Computed values

| Compound | Space group | System | measured | Method | Remark | Result |
|---|---|---|---|---|---|---|
| TaB3 | R-3m | - | - | PBE | - | net magnetic moment μ 0.0 μB/atom |
| ordered W0.5Mo0.5S2 | P-6m2 | - | - | r2SCAN+D4 | - | electron effective mass for density of states calculations 2.15 m0; smallest splitting between the lowest and next conduction bands near the conduction band minimum 0.37 eV; electron effective mass in the lightest direction 0.48 m0; heaviest principal electron mass 21.97 m0; energy separation to the next conduction band at the CBM 0.37 eV; m*_DOS,h 0.73 m0 |
| CoMoSi4 | P4/mmm | - | - | PBEsol | - | bulk modulus K 207 GPa |
| zinc-blende cadmium telluride | F-43m | -1% biaxial strain parallel to (110) | unstrained CdTe (F-43m): volume 34.01 Å³/atom (diffraction) | PBEsol | - | cell volume per atom 34 Å3/atom |
| ordered Ga0.5Sc0.5N | R-3m | - | - | PBEsol | - | elastic stiffness coefficient c33 449.3 GPa; elastic stiffness coefficient c44 112.7 GPa; Poisson's ratio (Hill) 0.250; longitudinal sound velocity v_l (polycrystalline) 8.261 km/s; v_t (polycrystal) 4.770 km/s; Debye temperature (elastic) 724.3 K |
| Nb2RuCu | I4/mmm | - | - | PBE | - | cell volume per atom 16 Å3/atom |
| WMo | - | (001) film, about 9 Å thick ({110} on the underlying cubic axes), with Nb for the outermost Mo | - | r2SCAN | - | electron work function 4.7 eV |
| LuB2C2 | I4/mcm | - | - | r2SCAN | - | formation enthalpy -0.5 eV/atom |
| LaTiBO5 | P21/c | no spin | - | r2SCAN | - | cell volume per atom 12 Å3/atom |
| NaMgAs | P63mc | - | - | r2SCAN+rVV10 | without LO-TO splitting | highest optical phonon frequency at Γ 275 cm⁻¹ |
| LiAl2Se3I | Cm | - | - | r2SCAN+rVV10 | - | formation enthalpy -1.1 eV/atom |
| Cs2AgMoCl6 | Fm-3m | - | - | r2SCAN | - | calculated minimum vertical gap between the valence and conduction bands 1.73 eV |